Calculated properties

tetragonal Gd₃Al₂ (space group No. 136) / r2SCAN / formation energy per atom: -0.41 eV/atom
Na3HoCl6 (space group P21/c), (10-1) surface, ending in Cl over Cl and Cl, from the bulk band edges / HSE06 (remark: 4f levels left out) / surface electron affinity χ: 1.99 eV
monoclinic IrPd₃B₂ (space group No. 12) / r2SCAN / DOS at EF with SOC: 0.29 per eV per atom
tetragonal PdAgSn (space group No. 129) / r2SCAN / free-carrier plasma energy without interband screening: 6.95 eV / unscreened plasma energy (minimum over polarisation directions): 6.37 eV / energy of the lowest plasmon mode: 9.40 eV / −ε′/ε″ (633 nm): 0.80 / solar energy absorption of an opaque layer: 30 % / visible light transmission (VLT) through a 10 nm film: 34 %
trigonal LiTlGeF₆ (space group No. 149) / PBEsol / CBM effective mass: 0.63 m_e
Sr2Ca2Pt2Pd (space group R3m) / r2SCAN / bulk elastic modulus: 50 GPa
tetragonal NaGaSe₂ (space group No. 140) / WC / formation energy per atom: -0.89 eV/atom
MgCd4S2Se3 (space group R3m), -3% uniaxial strain along [0001] / PBEsol / lowest optical-branch frequency at the BZ center (negative for an imaginary mode): 24.44 cm^-1
tetragonal CoPdZrO₆ (space group No. 102) / r²SCAN+U / magnetic moment per atom: 0.00 Bohr magnetons per atom
MgO (magnesia), nitrogen–vacancy complex (N_O–V_O) / HSE06 (remark: N_O–v_O(+5) may not be converged; shallow levels aren't counted) / q_max (most positive stable charge): 5 e
monoclinic Cu₂ZnGeSe₂S₂ (space group No. 5) / r2SCAN / frequency of the highest optical mode at Γ in the computed cell: 350.5 cm^-1 / mixing energy relative to Cu₂ZnGeSe₄ and Cu₂ZnGeS₄ in the I4̄2m structure: 4.083 meV per atom
cubic CePdBi (space group No. 216) / r²SCAN+rVV10 / root-mean-square displacement of Ce along one axis at 0 K: 0.034 angstrom / root-mean-square displacement of Pd along one axis at 0 K: 0.043 angstrom / root-mean-square displacement of Bi along one axis at 0 K: 0.032 angstrom
Ag₂MgCrF₇ weberite / r²SCAN+U / electron density-of-states effective mass: 0.63 m_e / effective density of states in the conduction band at room temperature: 1.2e+19 per cm³ / spacing of the two lowest conduction bands in the spin channel of the CBM: 1.21 eV / hole effective mass: 11 m_e / density of states effective mass of holes: 14 m_e / effective density of states for holes at room temperature: 1.3e+21 per cm³
ZrTiSnC (space group P63mc), 119Sn Mössbauer spectrum / r2SCAN / tin isomer shift referenced to SnO₂ or CaSnO₃: 2.07 mm/s / quadrupolar splitting for Sn: 2.52 mm/s / EFG Vzz (Sn): -30.4 ×10²¹ V/m² / EFG asymmetry parameter η at the Sn site: 0.00
monoclinic CuSe (copper monoselenide) (space group No. 12) / rVV10 / ρ: 6.179 g/cm^3 / average nearest-neighbor distance: 2.389 angstrom / a: 7.116 angstrom / cell length b: 3.654 angstrom / c-axis length: 6.353 angstrom / conventional unit cell angle β: 111.9 °; vs expt.: CuSe (klockmannite, P63/mmc): density = 6.122 g/cm³ (298 K, X-ray density)
triclinic C₁₂H₁₆Br₂O₂ (space group No. 2) / r²SCAN+rVV10 / V/N: 9.7 Å^3/atom
hexagonal WIrB₄ (space group No. 187) / r2SCAN / bandgap calculated with spin–orbit coupling (SOC): 0.00 eV
monoclinic Ta₃SBr₇ (space group No. 8) / r²SCAN + SOC (remark: The undoped crystal's own electrons and holes change the coefficient by 10 μV/K or more up to 10¹⁸ per cm³ at 600 K and up to 10¹⁹ at 900 K, and the second set's often at heavier doping and lower temperature too. Those values, of which some even have their sign reversed, hang on the gap, and on giving electrons and holes the same relaxation time. r2SCAN usually makes a gap too narrow. HSE06 gives these bands a gap of 1.58 eV; The holes are so heavy that they may hop rather than move in bands, which the calculation assumes) / intrinsic S at 600 K: -430 uV/K / intrinsic S at 900 K: -320 uV/K
triclinic Ta₃Au₃Zn₃Al₂Ga (space group No. 2) / r2SCAN / V/N: 15.9 Å^3/atom
tetragonal Ca₂Ir₃GaGe₄ (space group No. 115) / r2SCAN / absorption cross section per particle volume (C_abs/V) for a small sphere immersed in water, 400 to 700 nm: 23 μm²/μm³ / absorption cross section per particle volume (C_abs/V) for a small sphere immersed in water, 700 to 1350 nm: 5.2 μm²/μm³
rhombohedral ordered Cd₀.₈Zn₀.₂O (space group No. 160) / SCAN (remark: doubtful: the gap is so narrow that the bands may be crossed or inverted) / calculated VBM–CBM gap: 0.05 eV; vs expt.: Cd0.8Zn0.2O (alloy, Fm-3m): optical gap = 2.52 eV (film, Optical gap)
hexagonal TaOCl₃ (space group No. 176) / r²SCAN+rVV10 / V/N: 26.7 Å^3/atom
orthorhombic SrTa₂N₄ (space group No. 63) / r2SCAN / linear pressure coefficient of Eg: -16.5 meV/GPa / calculated change in band gap per unit volumetric strain: 3.41 eV / calculated slope of the minimum direct gap vs. ln(V/V0): 3.01 eV / bulk modulus (K): 207 GPa
Li3N (space group P6/mmm) / r2SCAN / static relative permittivity: 9.8; vs expt.: static permittivity = 10.5 (in the basal plane, infrared reflectivity)